SCAN+rVV10 predicts that C18H10Cl2N2O4 [No. 14] (at 3 GPa) has a cell volume per atom of 8.7 Å3/atom. When C18H10Cl2N2O4 (P21/c) at ambient pressure is measured, the volume is 10.73 Å³/atom (300 K, diffraction).